| crystal | symmetry | system | functional | cell volume per atom [Å³/atom] | experiment |
|---|---|---|---|---|---|
| TaIrSi | #62 | - | r²SCAN | 14.7 | volume = 14.64 Å³/atom (diffraction) |
| YTiO$_3$Cl | #12 | - | r²SCAN | 14.9 | - |
| wurtzite AlN | P63mc | -1% biaxial strain in the (0001) plane | PET-OMat-S+D3(BJ) (machine-learned potential) | 10.2 | unstrained AlN (P63mc): volume = 10.43 Å³/atom (diffraction) |
| Ba2AuSb | Fm-3m | - | r²SCAN+rVV10 | 34.5 | - |
| LiMg$_2$Ir$_3$ | #189 | - | r²SCAN | 14.3 | - |
| rocksalt barium telluride | #225 | +2% (110) biaxial strain | GGA-PBEsol | 43.0 | unstrained BaTe (Fm-3m): volume = 42.62 Å³/atom (diffraction) |
| B2 MgY | #221 | - | MEAM (force field) | 26.6 | volume = 27.65 Å³/atom (diffraction) |
| Li2PdI6 | P-31m | - | r²SCAN+rVV10 | 30.5 | - |
| La2NiAlO6 | R32 | - | r²SCAN+U | 11.2 | - |
| Sr2GaGe | Amm2 | - | r²SCAN | 29.9 | - |
| RbCu3Br4 | I222 | - | r²SCAN+rVV10 | 27.2 | - |
| W$_2$MoSi$_6$ | #12 | - | GGA-PBE | 13.6 | - |
| rhombohedral indium(III) oxide | - | spin-paired calculation | r²SCAN | 12.8 | In2O3 (R-3c): volume = 12.61 Å³/atom (diffraction) |
| MnNiO₆Ti₂ | R3 | - | PET-OMat-S (machine-learned potential) | 10.8 | - |
| RbNa$_5$As$_2$ | #166 | - | r²SCAN+rVV10 | 27.8 | - |
| BaAlGeH | #156 | - | BLYP | 23.3 | volume = 21.32 Å³/atom (300 K, diffraction) |